Computed values

Sc11Nb3O24 in P1, #1; HSE; electronic permittivity: 4.45; refractive index: 2.11; birefringence: 0.055; reflectance below the gap: 0.127; electronic polarisability: 55.1 Å³ per formula unit
GaAl3N4 in R3m, -1% biaxial strain in the (0001) plane; r²SCAN; strain normal to the (0001) plane: 0.372 %
ScPtIn in P-62m, #189; anisotropic Eliashberg theory in r²SCAN; superconducting temperature by anisotropic Eliashberg theory in r2SCAN: 3.7 K
NaTiSi2O6 in P-1, #2; r²SCAN+U; volume: 11 Å³/atom; vs measured: volume = 10.91 Å³/atom (150 K, diffraction)
Ge2SnS3Se3 in P3m1; rev-vdW-DF2; formation energy: -0.3 eV/atom
Cd4BiTeSBr in I-4m2, #119; HSE; calculated band gap: 0.0 eV
TiNbAl in Pnma, #62; r²SCAN; electrons per atom (filled shells, Ti 3d): 2.8; band centre from the Fermi level (filled shells, Ti 3d): -1.28 eV; electrons per atom (filled shells, Nb 4d): 4.4; band centre from the Fermi level (filled shells, Nb 4d): -1.65 eV; electrons per atom (filled shells, Al 3p): 2.3; band centre from the Fermi level (filled shells, Al 3p): -2.34 eV
BaSO4 in Pnma, #62, (001) face, top layer O, then O and Ba, from the bulk band edges; r²SCAN; surface ionization energy: 7.3 eV
Sr2P7Br in P2_1/m, #11; r²SCAN; energy above hull: 7 meV/atom; cohesive energy: 3.72 eV/atom; density: 3.25 g/cm³
FeC6N6H4 in P2_1/c, #14; r²SCAN+rVV10; electrons per atom (filled shells, Fe 3d): 6.8; band centre from the valence band top (filled shells, Fe 3d): -1.58 eV; electrons per atom (filled shells, C 2p): 2.4; band centre from the valence band top (filled shells, C 2p): -4.00 eV; electrons per atom (filled shells, N 2p): 3.8; band centre from the valence band top (filled shells, N 2p): -4.31 eV
Sr2P2S6 in P2_1/c, #14, 300 K; r²SCAN; lattice thermal conductivity: 1.7 W/(m K); isotopically pure lattice thermal conductivity: 1.7 W/(m K); lattice thermal conductivity in 100 nm grains: 1.2 W/(m K); lattice thermal diffusivity: 1.1 mm²/s; isochoric heat capacity: 1.48 MJ/(m³ K); heat capacity weighted anharmonic linewidth percent of frequency: 2.4
CsHg2AlSe4 in I222, #23; r²SCAN+rVV10; mean Bader charge (Cs): 0.80 e; mean Bader charge (Hg): 0.37 e; mean Bader charge (Al): 2.22 e; mean Bader charge (Se): -0.94 e